DFT (r2SCAN) run on BaInGe (P6_3/mmc) finished: ρ_calc = 5.70 g cm⁻³, E_hull (compound itself excluded from the hull) = 19 meV/atom, cohesive energy per atom = 3.40 eV/atom, DOS at the Fermi level = 0.45 per eV per atom
HSE06@PBE run on CaMoO4 (calcium molybdate) (I4_1/a), fixed SrMoO4 cell finished: computed energy band gap = 5.30 eV; vs measured: unstrained CaMoO4 (tetragonal scheelite, I41/a): band gap 3.79 eV (powder, UV-vis diffuse reflectance)
DFT (PBEsol) run on ScCu2 (I4/mmm) finished: DOS within ~0.2 eV of E_F = 0.385 states/eV per atom, Fermi velocity averaged over the Fermi surface = 5.022 10⁵ m/s, Voigt–Reuss–Hill shear modulus = 47.90 GPa, modulus of elasticity (Hill average) = 126.1 GPa, elastic stiffness c11 = 143.0 GPa, elastic stiffness c12 = 105.6 GPa
r2SCAN+rVV10 run on tolovkite (IrSbS) (P2_13) finished: electron effective mass m* = 1.60 m₀
DFT (PBE) run on Cu2TaNbS6 (Pmc2_1), uniaxial strain ∥ [010]: +1.6% finished: computed lowest direct bandgap = 0.307 eV
DFT (PBE) run on TiIrCoAl (P4mm) finished: mean atomic volume = 13.6 Å^3/atom
HSE06 with spin-orbit coupling run on BiInSe (R-3m) finished: energy gap E_g from HSE06 with spin-orbit interaction = 0.00 eV
DFT (r2SCAN) run on LaPdZn4Si2 (P4/mmm) finished: net magnetic moment μ = 0.00 μ_B/atom
hybrid DFT (HSE06) run on BaCoOS (Cmcm) finished: computed minimum vertical gap between the valence and conduction bands = 3.22 eV; vs measured: band gap 1.3 eV (single crystal, 295 K, optical conductivity from reflectance)
DFT (r2SCAN) run on AgV3S6 (P31m) finished: ρ_calc = 3.75 g cm⁻³, E_hull (compound itself excluded from the hull) = 30 meV/atom, cohesive energy per atom = 4.39 eV/atom
r2SCAN run on cadmium-doped GaSe with a dopant concentration of 10^17.4 cm⁻³, grown at 900 °C with anion share 0.98 and a hydrogen partial pressure of 10^−2.5 bar finished: common logarithm of the number of holes per cubic centimeter = 17.04, log₁₀(compensating charge density/cm⁻³) = 14.13, chemical potential excess over saturation = -0.215 eV
DFT (PBE) run on Na3WO4Cl (P4/nmm) finished: computed energy band gap = 4.61 eV
PET-MAD-S 1.6 (machine-learned potential) run on AuAg2Sn (P-3m1) finished: heat of formation = 0.09 eV/atom
DFT (PBE) run on Ti3Mo2Ga3H (P6_3/mcm) finished: mean atomic volume = 14.4 Å^3/atom
DFT (PBE) run on Ce2Ti2Ge2N (I4/mmm) finished: ρ_calc = 6.62 g cm⁻³, E_hull (compound itself excluded from the hull) = -40 meV/atom, cohesive energy per atom = 5.61 eV/atom, DOS at the Fermi level = 1.67 per eV per atom
DFT (r2SCAN) run on HfClF3 (I4mm) finished: ρ_calc = 4.71 g cm⁻³
WC run on cubic strontium fluoride finished: harmonic average of the effective mass of holes over crystal directions = 2.132 m₀
DFT (PBE) run on Ce2Ir5B2 (R-3m) finished: mean atomic volume = 15.4 Å^3/atom; vs measured: volume 15.16 Å³/atom (diffraction)
r2SCAN with spin-orbit coupling run on LiGaTeCl2 (Pmn2_1) finished: r²SCAN spin-splitting energy ΔE at the VBM = 27 meV, Rashba parameter at the VBM (r2SCAN) = 0.69 eV Å, r2SCAN share of the spin texture along one axis near the VBM = 99 %, r2SCAN overall share of valence-band-edge spins along a single axis = 99 %, r2SCAN spin splitting at the conduction band minimum = 31 meV
DD-r2SCANH with spin-orbit coupling run on KTlF4 (P2/c) finished: computed energy band gap = 6.86 eV
PET-OMAD-S (machine-learned potential) run on YGaN2 (P3m1) finished: heat of formation = -0.94 eV/atom
r2SCAN+rVV10 run on Li2PbF6 (lithium hexafluoroplumbate) (R-3) finished: net magnetic moment μ = 0.00 μ_B/atom
AM05 run on ThPt2 (Fd-3m), Lu substituting for Th, 1 in 8 (remark: doubtful: it includes the strain energy of another functional's geometry) finished: substitution energy = -0.44 eV
LDA (VWN) run on SnSeTe, 2D form, two monolayers in the same orientation, tellurium above tin finished: DOS within ~0.2 eV of E_F = 0.434 states/eV per atom